Si: silicon with 2 O and 1 Si added, structure fd5a9e
functional: PBEsol
energy from the start: -0.03 eV

AcTaO4 (No. 13)
functional: r²SCAN
net magnetic moment: 0.00 μB/atom

ZnO (No. 216), +2% isotropic strain within the (111) plane
functional: PET-OMat-S (machine-learned potential)
energy relative to the unstrained cell: 7.149 meV/atom
mean in-plane stress, positive in tension: 4.541 GPa

LuZrHgGa2 (No. 127), treated as non-magnetic
functional: r²SCAN
bulk modulus: 96 GPa

layered perovskite NaLaTiO4
functional: r²SCAN+rVV10
formation energy: -3.29 eV/atom

Zr2RuC (No. 194)
functional: GGA-PBEsol
lowest optical phonon at the zone centre (negative if imaginary): 55.05 cm⁻¹
resistivity from phonons at 300 K (in the basal plane): 73.27 μΩ cm
resistivity from phonons at 300 K (along c): 44.01 μΩ cm
electron-phonon coupling constant λ: 1.262
electrons' mean free path at 300 K: 2.144 nm

NbBO4 (I41/amd)
functional: HSE
computed band gap: 4.24 eV

RbLiWO4 (Cc)
functional: r²SCAN
density: 4.47 g/cm³
energy above competing phases: 7 meV/atom
cohesive energy: 5.49 eV/atom

K2Nb2Si3O12 (No. 198)
functional: GGA-PBEsol
remark: without LO-TO splitting
highest zone-center phonon frequency: 1105 cm-1

CsNaSe3 (No. 36), treated as non-magnetic
functional: r²SCAN+rVV10
volume: 31.1 Å³/atom

Li2CuAs (No. 63)
functional: r²SCAN+rVV10
net magnetic moment: 0.00 μB/atom

C15 LaPt2
functional: GGA-PBEsol
phonon-limited resistivity at 300 K: 29.2 μΩ cm

BaSn2I6 (R-3m)
functional: r²SCAN+rVV10
density: 4.77 g/cm³
energy above competing phases: 62 meV/atom
cohesive energy: 2.97 eV/atom

Sr2PbO3 (Imm2)
functional: HSE
computed band gap: 1.63 eV

La2MnVO6 (No. 12)
functional: r²SCAN+U
density: 6.39 g/cm³
energy above competing phases: 10 meV/atom

Na2CaH4 (Cmmm)
functional: r²SCAN
density: 1.48 g/cm³
energy above competing phases: 126 meV/atom

Na3VOS3 (No. 160)
functional: r²SCAN+rVV10
net magnetic moment: 0.00 μB/atom

wurtzite CdS (No. 186), under an applied pressure of 4.5 GPa
functional: PET-OMAD-S (machine-learned potential)
volume: 23.2 Å³/atom
expt.: CdS (P63mc) at ambient pressure: volume = 25.12 Å³/atom (diffraction)

Zn3WO6 (No. 146)
functional: an optimally tuned hybrid (PBE-based, with a spin-orbit correction)
computed excess of the least direct gap over the band gap, by the optimally tuned hybrid: 0.00 eV

L12 FeNi3 (Pm-3m)
functional: r²SCAN
density: 8.87 g/cm³
energy above competing phases: -29 meV/atom
cohesive energy: 4.79 eV/atom
states at Fermi level: 0.61 per eV per atom

BaPaNi2P2 (No. 164)
functional: r²SCAN
energy above competing phases: 7 meV/atom

PbI2 (Pmma)
functional: r²SCAN+rVV10
computed band gap: 2.14 eV
expt.: PbI2 (P-3m1): band gap = 2.55 eV

NbNiSn (F-43m)
functional: r²SCAN
density: 8.42 g/cm³
cohesive energy: 4.97 eV/atom
states at Fermi level: 1.12 per eV per atom

Sn2P2Se6 (Pc)
functional: a switching path (energies and Berry phases in r²SCAN+rVV10)
ideal switching field: 6.5 MV/cm